| Crystal | Space group | System | Functional | Mean atomic volume [Å3/atom] | experimental value |
|---|---|---|---|---|---|
| niobium | - | at p = 3 GPa | EAM (force field) | 17.8 | Nb (Im-3m) at ambient pressure: volume = 18.56 Å³/atom (diffraction) |
| thoria | P-62m | - | r2SCAN+rVV10 | 13.4 | ThO2 (Fm-3m): volume = 14.63 Å³/atom (diffraction) |
| AgTaW2 | Cmm2 | - | PET-OMat-S (machine-learned potential) | 17.0 | - |
| hcp Cd | P63/mmc | - | SevenNet-0 (machine-learned potential) | 23.0 | volume = 21.59 Å³/atom (diffraction) |
| FePS | P21/c | - | r2SCAN meta-GGA | 13.0 | - |
| LaBi2O4Br | P4/mmm | - | r2SCAN+rVV10 | 18.2 | - |
| sodium azide | I4/mcm | - | r2SCAN meta-GGA | 12.4 | - |
| zinc-blende InP | F-43m | -1% biaxial strain in the (001) plane | DFT (PBE) | 26.2 | unstrained InP (F-43m): volume = 25.03 Å³/atom (diffraction) |
| SrMg2As2 | P-3m1 | - | BLYP | 26.4 | - |
| HfMoSi | P3m1 | - | DFT (PBEsol) | 17.3 | - |
| sodium magnesium hydride | R-3c | - | r2SCAN+rVV10 | 10.9 | NaMgH3 (Pnma): volume = 11.39 Å³/atom (diffraction) |
| YAg2Sn | Fm-3m | - | PET-OMAD-S (machine-learned potential) | 20.6 | - |